r2SCAN run on IrBaSi2 in R-3m finished: unscreened Drude plasma energy = 4.41 eV, smallest principal value of unscreened ħω_p = 3.05 eV, lowest plasmon energy = 12.95 eV, −ε′/ε″ (633 nm) = 0.53, solar absorptance of an opaque sample = 47 %, luminous transmittance T_lum for a 10 nm thin film = 56 %
r2SCAN run on AlO(OH) in Pmn21 finished: main component V_zz of the EFG tensor at Al = 0.84 ×10²¹ V/m², asymmetry parameter of the electric field gradient at Al = 0.80, magnitude of e²qQ/h at the Al site = 2.99 MHz, highest nuclear quadrupole resonance frequency of aluminum = 0.818 MHz, main component V_zz of the EFG tensor at H = 2.06 ×10²¹ V/m², asymmetry parameter of the electric field gradient at H = 0.09
r2SCAN run on CuZrSi2 in I4/mmm finished: main component V_zz of the EFG tensor at Zr = 3.60 ×10²¹ V/m², asymmetry parameter of the electric field gradient at Zr = 0.00, magnitude of e²qQ/h at the Zr site = 15.3 MHz, highest nuclear quadrupole resonance frequency of zirconium = 4.59 MHz, main component V_zz of the EFG tensor at Cu = 1.54 ×10²¹ V/m², asymmetry parameter of the electric field gradient at Cu = 0.00
r²SCAN+rVV10 run on PaCaCs2S4 in P2/m finished: atomic volume = 30 Å³ per atom
HSE06 run on BaCa2Al in P4/mmm finished: lowest zone-center optical phonon frequency (negative if imaginary) = 50.57 cm-1
r²SCAN+rVV10 with HSE06 band edges run on PtSeS on Mo0.5W0.5S2 finished: CBM of PtSeS relative to Mo0.5W0.5S2 = -0.589 eV
MACE-MPA-0 (machine-learned potential) run on Ti3PtN in Pmmm (remark: without LO-TO splitting) finished: highest Γ-point phonon frequency = 520 cm-1
r²SCAN+rVV10 run on C6H14Cl2FeNO5 in P-1 finished: mean Fe spin moment together with the spin it induces in its surroundings = 5 μB
r²SCAN+rVV10 run on Al5CuTe8 in C2 finished: copper 3d occupation number per atom = 9.8, copper 3d band centre (filled states only, valence band top at zero) = -1.69 eV, aluminum 3p occupation number per atom = 1.8, tellurium 5s occupation number per atom = 1.7, tellurium 5s band centre (filled states only, valence band top at zero) = -11.40 eV, tellurium 5p occupation number per atom = 4.4
HSE06 run on NpSrTl2F8 in Pmmm finished: calculated bandgap energy = 3.5 eV
r2SCAN run on PbTlCsF6 in P312 finished: electron density-of-states effective mass = 10 m0, effective density of states at the conduction band edge at 300 K = 8.5e+20 cm⁻³, E_CB2 − E_CB1 = 1.95 eV, effective mass (holes) = 6.9 m0, valence-band density-of-states effective mass = 13 m0, N_V (300 K) = 1.2e+21 cm⁻³
r2SCAN run on Sn3Ba in P63/mmc finished: ħΩ_p = 5.2 eV, square root of the mean-square Fermi velocity = 0.94 ×10⁶ m/s, Allen–Dynes logarithmically averaged phonon energy = 7.1 meV, Allen–Dynes root-mean-square phonon frequency ω_2 = 8.7 meV, product λ⟨ω²⟩ of electron-phonon coupling strength and mean-square phonon energy = 58 meV², phonon energy ħω where cumulative λ(ω) reaches λ/2 = 7.7 meV
r2SCAN run on HfZrRuTe in P4/nmm finished: calculated bandgap energy = 0.0 eV
r2SCAN run on CuAsTeSe in P21/m finished: elastic shear modulus = 18 GPa, Young's modulus E = 45 GPa
r2SCAN run on AuPO4 in I-4 finished: hull distance = 62 meV/atom, E_coh = 4.40 eV/atom, D_calc = 6.48 g/cm³, energy of formation including the spin-orbit interaction = -1.391 eV/atom
HSE06 run on tetragonal YOF, +4.5% shear deformation between [110] and [001] finished: calculated E_g (direct) = 6.888 eV; vs experiment: unstrained YOF (R-3m): band gap 7.2 eV (powder)
r²SCAN+rVV10 run on KAgS2 in C2/c finished: energy offset between the first and second valence bands = 0.86 eV
r2SCAN run on Sc7Sn3C2 in Cmmm finished: elastic shear modulus = 53.2 GPa, Young's modulus E = 133 GPa, lateral contraction ratio ν = 0.25, D_calc = 4.97 g/cm³, modulus of hydrostatic compression = 88.2 GPa
r²SCAN+rVV10 run on a-Ge10In13Se61Te16 (remark: a learned potential made the glass) finished: static dielectric constant = 17.3
PBEsol run on Sn2Ge5C in Pm, neutral C_i, relative to the pure elements, supercell of 32 atoms finished: formation enthalpy = 1.8 eV
r²SCAN+rVV10 shifted to the HSE06 gap run on NpY3Na3Te8 in R-3m finished: refractive index perpendicular to the c axis at 589 nm = 3.05, n (E ∥ c, λ = 589 nm) = 2.75
r²SCAN+U+rVV10 run on CrC3O6 in Cmcm finished: D_calc = 1.91 g/cm³, decomposition energy (negative if stable) = 254 meV/atom
r²SCAN+U+rVV10 run on Al2TiCl8 in P21/c finished: Pugh ratio (K/G) = 1.76, longitudinal sound velocity v_L = 3.03 km s⁻¹, speed of sound (transverse waves) = 1.72 km s⁻¹, mean sound velocity v_m = 1.92 km s⁻¹, θ_D = 193 K, minimum lattice thermal conductivity = 0.41 W/(m K)
r²SCAN+rVV10 run on MgB4 (100) covered by Bi (01-12) (remark: this method failed a lab check: work of separation) finished: work of interfacial separation = 0.625 J m⁻²
HSE06 run on C20H20Br4I2N4 in P-1 finished: calculated bandgap energy = 3.1 eV
r2SCAN run on Hg3BeTe4 in I-42m finished: ⟨ε_static⟩ = 19.0, mean polar optical phonon energy = 13 meV, average phonon energy = 16 meV
r2SCAN run on CaTiF6 in R-3m finished: formation energy from the elements = -3.8 eV/atom
PBEsol+SOC run on NaCl-type AmP (001), 11.3 Å thick finished: γ_surf = 1.0 J m⁻²
r2SCAN run on Cu3Ni4Ti2 in P-3m1 finished: mean net atomic charge of Ti from Bader analysis = 1.43 e, mean net atomic charge of Ni from Bader analysis = -0.53 e, mean net atomic charge of Cu from Bader analysis = -0.25 e
r²SCAN shifted to the HSE06 gap run on AlY2Li3S6 in C2/m finished: optical absorption edge at 1 μm⁻¹ (direct transitions only) = 3.46 eV, calculated absorption onset energy minus bandgap = 0.61 eV, optical absorption edge at 10 μm⁻¹ (direct transitions only) = 3.74 eV, α at 589 nm (direct transitions only) = 0.00 per μm, ideal solar cell efficiency for a 0.5 μm thick absorber with direct absorption only = 1.2 %
HSE06 run on SrCa2In2N4 in P21/m finished: maximum local magnetic moment = 0.28 μB, net magnetization = 0.00 T
HSE06 run on sinoite (Si2N2O), F_O finished: transition level (1+/1−) above E_v = 3.88 eV, transition level (1+/1−) below E_c = 2.72 eV